{"formula": "zinc-blende cadmium sulfide", "sg": "F-43m, #216", "case": "under uniaxial strain of +3.6% in the [111] direction", "xc": "DFT-PBEsol", "lowest optical phonon at the zone centre (negative if imaginary) [cm⁻¹]": 226.9, "mean lattice thermal conductivity at 300 K [W/(m K)]": 15.78, "lattice thermal conductivity across the c axis at 300 K [W/(m K)]": 14.97, "lattice thermal conductivity along the c axis at 300 K [W/(m K)]": 17.41, "mean lattice thermal conductivity at 300 K with a single isotope of each element [W/(m K)]": 16.53, "experiment": "unstrained CdS (P63mc): thermal conductivity 16 W/(m K) (300 K); unstrained CdS (greenockite, P63mc): thermal conductivity 14 W/(m K) (in the basal plane); unstrained CdS (wurtzite, P63mc): thermal conductivity 0.2 W/(cm K) (along c)"}
{"formula": "TiCaF5", "sg": "C2/c, #15", "xc": "DFT-r2SCAN", "remark": "the magnetic order is undecided", "net magnetic moment [μB per atom]": 0.1}
{"formula": "carbon (C)", "sg": "R-3m, #166", "case": "-1.5% (0001) biaxial strain", "xc": "GFN1-xTB (tight binding)", "energy relative to the unstrained cell [meV/atom]": 18.88, "mean in-plane stress, positive in tension [GPa]": -24.26}
{"formula": "rock-salt YAs", "sg": "Fm-3m", "case": "-1.5% biaxial strain in the (001) plane", "xc": "DFT-r2SCAN", "remark": "doubtful", "resistivity from phonons at 300 K (in the basal plane) [μΩ cm]": 27.57, "resistivity from phonons at 300 K (along c) [μΩ cm]": 31.33, "electron-phonon coupling constant λ": 0.088, "electrons' mean free path at 300 K [nm]": 33.22}
{"formula": "Hf3Si3N8", "sg": "R3", "case": "+2.25% uniaxial strain along [0001]", "xc": "GLLB-SC", "calculated band gap [eV]": 4.8}
{"formula": "Al4CuTi", "sg": "Cmmm, #65", "case": "Fe_Cu defect, on 1 of 4 sublattice sites", "xc": "DFT-PBEsol", "substitution energy [eV]": -0.8}
{"formula": "BAs containing 10^19.51 Be atoms/cm³, grown at 800 °C and anion richness 1 (0 = anion-poor, 1 = anion-rich)", "xc": "VASP (PBEsol with hybrid band edges)", "log10 of the holes per cm³": 19.51, "log10 of the compensating charge per cm³": 12.43, "supersaturation [eV]": 0.244}
{"formula": "CsCl-type ruthenium aluminide", "xc": "AM05", "volume [Å³ per atom]": 13, "experiment": "volume 13.39 Å³/atom (diffraction)"}